Simulation summary

SnO [P63cm] by HSE06 hybrid DFT → theoretical energy gap 1.22 eV [measured: SnO (P4/nmm): band gap 0.7 eV (indirect, approximate)]
Cs2SiP2 [Ibam], temperature: 300 by Boltzmann equation in PET-MAD, on a structure that the potential relaxed and DFT didn't → direction-averaged lattice thermal conductivity at 300 K from the phonon BTE with a machine-learning interatomic potential 1.95 W/m-K, lattice thermal conductivity along the most conductive direction at 300 K from the Boltzmann transport equation with a machine-learned potential 4.66 W/m-K, lowest principal lattice thermal conductivity (LTC) at 300 K from a phonon BTE calculation with a machine learning potential (MLP) 0.44 W/m-K, lattice thermal conductivity anisotropy ratio κ_max/κ_min at 300 K (BTE, machine-learned potential) 10.60, average isotopically pure lattice thermal conductivity at 300 K (BTE, machine-learning potential) 1.96 W/m-K, mode-averaged relative phonon linewidth ⟨Γ/ω⟩ (MLFF + BTE, 300 K) 2.7 %
MgCl2 [P42/mnm] by DFT (PBE) → theoretical energy gap 4.50 eV [measured: MgCl2 (R-3m): band gap 9.2 eV]
GdRhIn2 [Cmcm] by r2SCAN meta-GGA → crystallographic density Dx 9.30 g/cm^3, ΔE vs. competing phases -25 meV atom⁻¹, cohesive energy 4.27 eV/atom, N(EF) 0.48 per eV per atom
ZrOsBe [P-62m] by r2SCAN meta-GGA → crystallographic density Dx 11.10 g/cm^3, ΔE vs. competing phases 50 meV atom⁻¹, cohesive energy 6.37 eV/atom, N(EF) 0.52 per eV per atom
alpha-GaPO4 by HSE06 hybrid DFT → theoretical energy gap 6.68 eV [measured: band gap 7.1 eV]
YPt2 [Fd-3m] by r2SCAN meta-GGA → crystallographic density Dx 14.15 g/cm^3, ΔE vs. competing phases 51 meV atom⁻¹, N(EF) 0.46 per eV per atom
KLi2As [Pmmn], gap: HSE06, wavelength: 589, thickness: 500 by an independent-particle absorption spectrum (PBE, shifted to HSE06's gap) → theoretical blueshift of the optical absorption onset from the electronic band gap 0.17 eV, spread of the absorption onset energy E_onset between polarisations 0.89 eV, absorption coefficient at 589 nm 3.62 per μm, theoretical maximum solar cell efficiency for a film 500 nm thick 26.5 %
BaSrPtH6 [Pcca] by DD-r2SCANH with spin-orbit coupling → theoretical energy gap 2.54 eV
TaAl [P-3m1] by SevenNet-l3i5 (machine-learned potential) → lowest ω_opt(Γ) (< 0 if imaginary) 36.11 cm-1
Y5In3 [P63/mcm] by r2SCAN, from the Fermi surface → mean intraband plasma frequency 1.64 eV
TiBeSi [P63/mmc] by DFT (PBE) → crystallographic density Dx 3.71 g/cm^3, ΔE vs. competing phases -7 meV atom⁻¹, cohesive energy 5.06 eV/atom, N(EF) 0.26 per eV per atom
Gd6MnSn2 [P-62m] by DFT (PBE) → ΔEf -0.42 eV/atom
antiperovskite Ca3GeN by r2SCAN meta-GGA → cell volume per atom 22.0 Å3/atom [measured: volume 21.53 Å³/atom (diffraction)]
AlH3 [R-3c], +0.75% biaxial strain in the (0001) plane by DFT (PBEsol) → elastic tensor component C33 118.9 GPa, elastic tensor component C44 55.87 GPa, strain energy 0.195 meV atom⁻¹, average in-plane normal stress (+ tensile, − compressive) 0.509 GPa, ν_VRH 0.042, speed of sound (longitudinal, polycrystalline) 7.911 km s⁻¹
VBe4C3 [R-3m] by r2SCAN meta-GGA → cell volume per atom 7.3 Å3/atom